Calculated properties

DFT (r2SCAN) gives SrAu$_{3}$Sn$_{2}$ (#12) a compression modulus of 71 GPa.

r2SCAN+rVV10 predicts that CrSiSe$_{3}$ (#148) (temp. 300 K) has a median phonon mean free path for heat conduction of 120 nm, a median v$_{g}$ (heat carriers) of 2.8 km s⁻¹ and a median τ of heat-carrying phonons of 39 ps.

r2SCAN+U predicts that Na4TlCu3F12 (Im-3) has a η of the EFG at Cu of 0.05, a magnitude of the Cu quadrupole coupling constant of 86.9 MHz, a position of the highest-frequency peak in the copper NQR spectrum of 43.5 MHz, an EFG tensor eigenvalue V$_{zz}$ for F of 12.4 ×10²¹ V/m² and a η of the EFG at F of 0.13.

DFT (r2SCAN) gives Ti 2p in 1T-TiTe$_{2}$ (#164) (reference: titanium, in space group 194) a binding energy below the Fermi energy of 454.64 eV, a ΔBE of 0.84 eV, an initial-state contribution to the core-level shift of 1.03 eV and a final-state relaxation component of ΔBE of -0.19 eV.

r2SCAN with HSE06 band edges gives the Ho$_\text{Ca}$ defect in Ca$_{3}$SiO (#74) (4e site at (0, 0.25, 0.04), most favorable growth conditions for the defect) (remark: further charges may be stable) a defect formation energy at the valence band maximum (q = +1) of -0.13 eV and a defect formation energy at the valence band maximum (q = 0) of 0.46 eV.

DFT (r2SCAN) predicts that Lu(SeO$_{3}$)Cl (#62) has an electron density-of-states effective mass of 11 m_0, an effective DOS N$_{c}$ (T = 300 K) of 9.3e+20 per cm³, an energy separation between the two lowest conduction bands of 0.00 eV, a hole effective mass m$_{h}$* of 3.3 m_0, a m*$_{DOS}$,h of 6.8 m_0 and a N$_{V}$ (300 K) of 4.5e+20 per cm³.

r2SCAN+rVV10 gives Mn$_{2}$NbSe$_{6}$ (#12) a frequency of the highest phonon mode of 280 cm^-1, an average phonon wavenumber of 150 cm^-1, a Debye temperature from the mean phonon frequency of 289 K, a width of the largest phonon bandgap of 0 cm^-1, a zero-point energy of 28.0 meV/atom and a c$_{v}$ at 298 K of 0.315 J/g·K.

DFT (r2SCAN) predicts that Mn2Fe5AlB2 (P4/mbm) has a calculated band gap of the insulating spin channel of 0.27 eV.

DFT (PBEsol) predicts that rhombohedral RbLi2SbBr6(11-20) (R-3) (10.3 Å thin film) has an E$_{surf}$ of 0.16 J/m².

DFT (r2SCAN) gives Ag4SF2 (P2/m) an enthalpy of formation of -0.66 eV per atom.

DFT (r2SCAN) gives Mo4Ir5Zn (P4/mmm) (remark: metallic, and in good metals electrons carry most of the heat) a B/G ratio of 1.81, a P-wave velocity V$_{P}$ of 5.70 km s⁻¹, a transverse sound velocity of 3.22 km s⁻¹, a mean acoustic wave velocity of 3.58 km s⁻¹, a characteristic Debye temperature Θ of 436 K and a minimum lattice contribution to the thermal conductivity of 1.1 W m-1 K-1.

DFT (r2SCAN) gives A15 Nb$_{3}$Sn (#223) an enthalpy of formation of -0.23 eV per atom. Measurements on NbSn0.3333 (alloy, Pm-3n) find a formation enthalpy of -21.59 kJ/mol (298 K, Knudsen effusion mass spectrometry at high temperature).

r2SCAN + spin-orbit coupling gives electrons in LaBN2 (P-1) a thermopower at 900 K for a doping level of 1e+18 cm⁻³ of -719 μV K⁻¹, a thermopower at 900 K for a doping level of 1e+19 cm⁻³ of -521 μV K⁻¹, a thermopower at 900 K for a doping level of 1e+20 cm⁻³ of -323 μV K⁻¹ and a thermopower at 900 K for a doping level of 1e+21 cm⁻³ of -130 μV K⁻¹.

r2SCAN+U gives PbMn$_{2}$F$_{8}$ (#121) an average Bader volume of Pb of 21.2 Å³, an average Bader volume of Mn of 7.8 Å³ and an average Bader volume of F of 14.0 Å³.

SCAN+rVV10 gives LaYRh$_{2}$In$_{4}$ (#38) (superlattice, 1/1 stacking) a density of states within about 0.4 eV of the Fermi energy of 0.469 states/eV per atom.

r2SCAN+U+rVV10 gives Ce2NiF10·8H2O (P21/c) a hole effective mass along b of 12 m_0 and an effective mass of holes in the c direction of 14 m_0.

r2SCAN with HSE06 band edges gives the Sb$_\text{Ge}$ defect in MgGeP$_{2}$ (#122) (under the most favorable growth conditions for the defect) a defect formation energy at the valence band maximum (q = +1) of 0.07 eV, a defect formation energy at the valence band maximum (q = 0) of 1.71 eV and a defect formation energy at the valence band maximum (q = -1) of 3.55 eV.

r2SCAN + spin-orbit coupling gives KTlO (#12) an intrinsic Seebeck coefficient along the direction of highest electrical conductivity at 900 K of -614 μV K⁻¹, a thermoelectric power of the undoped crystal along its second-best conducting axis at 900 K of -360 μV K⁻¹ and an undoped Seebeck coefficient along the third-best conducting direction at 900 K of -609 μV K⁻¹.

PET-OMat-S (machine-learned potential) gives VSnGe (#153) a shear modulus (VRH average) of 64.65 GPa, a VRH Young's modulus of 164.6 GPa, a frequency of the highest optical mode at Γ in the computed cell of 246.1 cm^-1, a VGe$_{2}$–VSn$_{2}$ mixing energy (P6222 endmembers as reference) of 42.22 meV/atom, a Poisson's ratio (Hill) of 0.273 and a polycrystalline longitudinal sound velocity of 5.165 km s⁻¹.

DFT (r2SCAN) gives NiAs-type PtSn a spectral position of the reflectivity minimum of 520 nm and a dip reflectance of 56 %.

DFT (r2SCAN) predicts that Nb$_{4}$InC$_{2}$N (#187) has a Nb 4d partial density of states at the Fermi level per eV per Nb atom of 0.60, an In 5s partial density of states at the Fermi level per eV per In atom of 0.040, an In 5p partial density of states at the Fermi level per eV per In atom of 0.20, a C 2p partial density of states at the Fermi level per eV per C atom of 0.096 and a N 2p partial density of states at the Fermi level per eV per N atom of 0.11.

r2SCAN+U gives PtCrSbO$_{6}$ (#102) (temp. 600 K) a median phonon mean free path for heat conduction of 47 nm, a median v$_{g}$ (heat carriers) of 3.6 km s⁻¹ and a median τ of heat-carrying phonons of 11 ps.

r2SCAN+rVV10 predicts that a (001) slab of Y$_{3}$SbTe$_{2}$ (#71) (outermost layer Te, subsurface Y) has an outward relaxation of surface Te atoms relative to the slab center of 0.14 angstrom.

r2SCAN + spin-orbit coupling predicts that negative charge carriers (e⁻) in Se (#20) has a thermopower at 900 K for a doping level of 1e+18 cm⁻³ of -769 μV K⁻¹, a thermopower at 900 K for a doping level of 1e+19 cm⁻³ of -575 μV K⁻¹, a thermopower at 900 K for a doping level of 1e+20 cm⁻³ of -378 μV K⁻¹ and a thermopower at 900 K for a doping level of 1e+21 cm⁻³ of -191 μV K⁻¹.